Simulation summary

With DFT-r2SCAN, we obtain for monoclinic AlGa3N3As (Pm) (under biaxial strain of +1.2% in the (001) plane) an a-axis lattice constant of 5.542 angstrom, a unit cell dimension b of 3.393 angstrom, a c of 5.841 angstrom, a ρ_calc of 5.339 g/cm3, an average nearest-neighbor distance of 2.017 angstrom and a shortest bond length from As to its first coordination sphere of 2.286 angstrom.
Calculations on orthorhombic BaV2O6·H2O (P212121) with PBE+D3 yield an a-axis lattice constant of 7.395 angstrom, a unit cell dimension b of 9.000 angstrom and a c of 9.861 angstrom.
With DFT-r2SCAN, we obtain for tetragonal NiIr5 (P4/mmm) (under biaxial strain of +2% in the (110) plane) an a-axis lattice constant of 2.715 angstrom, a c of 11.35 angstrom, a ρ_calc of 20.25 g/cm3, an average nearest-neighbor distance of 2.649 angstrom, a shortest bond length from Ni to its first coordination sphere of 2.598 angstrom and a longest Ni–X distance (X = first-shell neighbor) of 2.715 angstrom.
With DFT-r2SCAN, we obtain for WSi2C3 (P3m1) an a-axis lattice constant of 3.095 angstrom, a c of 8.089 angstrom, a ρ_calc of 6.830 g/cm3 and an average nearest-neighbor distance of 1.910 angstrom.
With DFT-r2SCAN, we obtain for Ge6SiC (P3m1) (-3.6% biaxial strain in the (0001) plane) an a-axis lattice constant of 3.676 angstrom, a c of 12.71 angstrom, a ρ_calc of 5.311 g/cm3, an average nearest-neighbor distance of 2.227 angstrom, a shortest bond length from C to its first coordination sphere of 1.988 angstrom and a longest C–X distance (X = first-shell neighbor) of 1.988 angstrom.
Calculations on orthorhombic Sn3CdCs2Se8 (P212121) with vdW-DF2 yield an a-axis lattice constant of 8.259 angstrom, a unit cell dimension b of 13.269 angstrom and a c of 19.366 angstrom. Experiment gives it a = 7.934, b = 12.734, c = 18.539 Å (293 K, diffraction, on the paper's own axes).
Calculations on Li2GeO3 (Cmc21) with HSE06+D3 yield an a-axis lattice constant of 9.475 angstrom, a unit cell dimension b of 5.378 angstrom and a c of 4.790 angstrom. Experimentally, it has a = 9.634, b = 5.481, c = 4.843 Å (diffraction, on the paper's own axes).
Calculations on trigonal Ga3N2P (P31m) with DFT-r2SCAN yield an a-axis lattice constant of 5.905 angstrom and a c of 5.587 angstrom.
With DFT-PBEsol, we obtain for cubic RhFe7Mn4Si4 (P-43m) an a-axis lattice constant of 5.573 angstrom, a ρ_calc of 7.923 g/cm3 and an average nearest-neighbor distance of 2.383 angstrom.
With DFT-r2SCAN, we obtain for a carbon-for-nitrogen substitution (next to 2 Nb and 4 Ta) in monoclinic Nb2TaN3 (P21/m) (sublattice concentration 1/12) an a-axis lattice constant of 2.975 angstrom, a unit cell dimension b of 5.573 angstrom, a c of 7.875 angstrom, an average bond length at the dopant site (6 nearest neighbors) of 2.204 angstrom and a change in average atomic volume of 0.298 %.
With DFT-r2SCAN, we obtain for orthorhombic ordered Hf0.5Ti0.5Au4Zn3 (Cmmm) (uniaxial strain ∥ [100]: -1.2%) an a-axis lattice constant of 6.704 angstrom, a unit cell dimension b of 13.40 angstrom, a c of 5.799 angstrom, a ρ_calc of 13.99 g/cm3, an average nearest-neighbor distance of 2.737 angstrom and a shortest bond length from Au to its first coordination sphere of 2.709 angstrom.
With DFT-r2SCAN, we obtain for cubic AlCo2Ge (Fm-3m) an a-axis lattice constant of 5.684 angstrom, a ρ_calc of 7.866 g/cm3 and an average nearest-neighbor distance of 2.461 angstrom.
With DFT-r2SCAN, we obtain for monoclinic CdNa2Ge2Se6 (Cc) an a-axis lattice constant of 7.649 angstrom, a unit cell dimension b of 13.310 angstrom, a c of 12.227 angstrom and a ∠(a, c) of 98.66 degrees.
With DFT-PBEsol, we obtain for spinel trinickel tetrasulfide an a-axis lattice constant of 9.311 angstrom. As measured, it has a = 9.48 Å.
Calculations on monoclinic In2Se5 (Cc) with r²SCAN+D3(BJ) yield an a-axis lattice constant of 4.096 angstrom, a unit cell dimension b of 15.54 angstrom, a c of 12.26 angstrom, a ρ_calc of 5.328 g/cm3, an average nearest-neighbor distance of 2.498 angstrom and an angle between the a and c axes of the conventional cell of 93.85 degrees.
With DFT-r2SCAN, we obtain for seligmannite PbCuAsS3 an a-axis lattice constant of 7.614 angstrom, a unit cell dimension b of 8.148 angstrom and a c of 8.954 angstrom. In experiments on it, a = 7.636, b = 8.081, c = 8.747 Å (diffraction, on the paper's own axes).
With DFT-r2SCAN, we obtain for tetragonal MgBaO2 (P4/nmm) an a-axis lattice constant of 3.931 angstrom, a c of 7.791 angstrom, a ρ_calc of 5.341 g/cm3 and an average nearest-neighbor distance of 2.187 angstrom.
Calculations on tetragonal AlPtRhHf (I-4m2) with DFT-PBEsol yield an a-axis lattice constant of 4.096 angstrom, a c of 7.404 angstrom, a ρ_calc of 13.46 g/cm3 and an average nearest-neighbor distance of 2.761 angstrom.
Calculations on a silicon-for-aluminum substitution (site 1 of 3) in trigonal ordered In0.5Al1.5BP3 (P3m1) (sublattice concentration 1/9) with DFT-r2SCAN yield an a-axis lattice constant of 3.678 angstrom, a c of 18.53 angstrom, an average bond length at the dopant site (4 nearest neighbors) of 2.247 angstrom and a change in average atomic volume of -0.915 %.
With DFT-r2SCAN, we obtain for TaNbW2 (F-43m) an a-axis lattice constant of 6.445 angstrom.
With DFT-r2SCAN, we obtain for Al4P2AsSb (Amm2) an a-axis lattice constant of 4.027 angstrom, a unit cell dimension b of 8.061 angstrom, a c of 11.41 angstrom, a ρ_calc of 3.287 g/cm3, an average nearest-neighbor distance of 2.430 angstrom and a shortest bond length from As to its first coordination sphere of 2.464 angstrom.
With revPBE+D3, we obtain for cubic Pt3Tm (Pm-3m) an a-axis lattice constant of 4.020 angstrom. In experiments on it, a = 4.042 Å (ordered Cu3Au type).
With DFT-HSE06, we obtain for orthorhombic CdAsP (I212121) an a-axis lattice constant of 8.943 angstrom, a unit cell dimension b of 8.145 angstrom, a c of 4.593 angstrom, a ρ_calc of 5.052 g/cm3, an average nearest-neighbor distance of 2.422 angstrom and an average distance from Cd to its 4 nearest neighbors of 2.681 angstrom.
Calculations on VCo3 (P63/mmc) with vdW-DF3-opt2 yield an a-axis lattice constant of 4.936 angstrom and a c of 12.030 angstrom. In experiments on it, a = 5.032, c = 12.27 Å (diffraction).